BaPdScSe3 (space group Pnma)
functional: r²SCAN+rVV10
G-modulus: 26.5 GPa
modulus of elasticity in tension: 67.9 GPa
Poisson's coefficient ν: 0.28
D_calc: 5.86 g/cm3
bulk modulus: 52.0 GPa
universal anisotropic index: 0.34

CdCu2S4Si (space group Pc)
functional: HSE12s
average volume per atom: 19.7 Å³/atom
lab value: CdCu2S4Si (Pmn21): volume 19.24 Å³/atom (diffraction)

CaHfLa2O6 (space group P21/c)
functional: r²SCAN shifted to the HSE06 gap
E_onset (direct absorption, α = 1/μm): 6.49 eV
calculated absorption edge offset above Eg: 0.13 eV
E_onset (direct absorption, α = 10/μm): 6.71 eV
direct-transition absorption coefficient α(589 nm): 0.00 per μm
maximum theoretical PV efficiency for a 0.5-micrometer-thick absorber (direct absorption only): 0.0 %

Cu3PtY2 (space group Pmm2)
functional: r²SCAN
⟨V_Bader⟩(Y): 15.3 Å^3
⟨V_Bader⟩(Pt): 26.1 Å^3
⟨V_Bader⟩(Cu): 18.6 Å^3

a-Ge21Si18S61 (at.%)
functional: r²SCAN+rVV10
remark: a learned potential made the glass
material density: 2.54 g/cm3

SbTe2 (space group C2/m)
functional: GGA-PBEsol
lowest q = 0 optical phonon frequency ν_opt (minus sign if imaginary): 34.11 cm^-1

CdP2Rb2Zn (space group P-6m2)
functional: r²SCAN+rVV10
energy separation ΔE to the next valence band: 0.00 eV

Mg2CdZnSe4 (space group I-42m), S substituting for Se, 1 in 16
functional: r²SCAN
substitutional energy: -0.26 eV

a-(In2O3)0.418(SnO2)0.44(ZnO)0.142
functional: r²SCAN+rVV10
remark: a learned potential made the glass
material density: 6.65 g/cm3

Br4CsNaSn (space group P21/m)
functional: r²SCAN+rVV10
convex hull distance ΔE_hull: 94 meV atom⁻¹
atomization energy per atom: 3.00 eV/atom
D_calc: 3.97 g/cm3
energy of formation including the spin-orbit interaction: -1.383 eV/atom

C14H6K2O18Tb2 (space group P-1)
functional: r²SCAN+rVV10
remark: 4f levels left out
convex hull distance ΔE_hull: 98 meV atom⁻¹
D_calc: 2.97 g/cm3

3R-CuO2Y, interstitial Fe (Fe_{i})
functional: r²SCAN
Δμ_tot of the cell upon incorporation of a single Fe atom: 4 μ_B

Ba2AgPuO6 (space group C2/m)
functional: r²SCAN+U
convex hull distance ΔE_hull: 0.0 meV atom⁻¹
D_calc: 7.50 g/cm3

Cl3CsMg (space group P63/mmc)
functional: r²SCAN+rVV10
convex hull distance ΔE_hull: 0.0 meV atom⁻¹
atomization energy per atom: 3.66 eV/atom
D_calc: 3.19 g/cm3
lab value: density 3.09 g/cm³ (hexagonal, CsNiCl3 type, single crystal, X-ray density)

AgBiCl6Rb (space group C2)
functional: r²SCAN+rVV10
net magnetization: 0.00 μB/atom

Mg2BN2Br (space group C2/c)
functional: r²SCAN
remark: without LO-TO splitting
ω_max(Γ): 1759 cm^-1

Mg2O4Pd (space group Imma)
functional: r²SCAN
maximum phonon frequency: 717 cm^-1
ωLO,max at Γ: 717 cm^-1
mean vibrational frequency: 409 cm^-1
θD (from mean phonon frequency): 784 K
largest phonon band gap: 0 cm^-1
vibrational energy at 0 K: 76.0 meV atom⁻¹

Ru2B3 on GaN(000-1)
functional: r²SCAN
interfacial energy: 1.75 J/m2

Hf2La2O5Te2 (space group I4/mmm)
functional: r²SCAN and r²SCAN+rVV10
high-frequency dielectric constant: 6.12
phonon contribution to the static permittivity: 9.65
optical index n: 2.47
optical anisotropy Δn: 0.213
sub-bandgap reflectance: 0.180
electronic part of the polarisability (αel): 33.7 Å³ per formula unit

Ra2MnPaO6 (space group I4/mmm)
functional: r²SCAN+U
magnitude of the Mn spin magnetic moment with spin-orbit coupling: 3.38 μ_B

P3RbZn4 (space group P4/mmm), n-type conduction
functional: HSE06 + spin-orbit coupling
thermoelectric power at 900 K and a carrier density of 1e+18 cm⁻³: -476 μV K⁻¹
thermoelectric power at 900 K and a carrier density of 1e+19 cm⁻³: -316 μV K⁻¹
thermoelectric power at 900 K and a carrier density of 1e+20 cm⁻³: -125 μV K⁻¹

Mg2ScCr3Se8 (space group R-3m)
functional: r²SCAN
remark: without LO-TO splitting
ω_max(Γ): 296 cm^-1

Fe4InGa (space group P-3m1), 1 + 1 superlattice
functional: GGA-PBEsol
E_f: 0.04 eV/atom

Ba2Zn2SiPb (space group P-6m2)
functional: r²SCAN
E_f: -0.48 eV/atom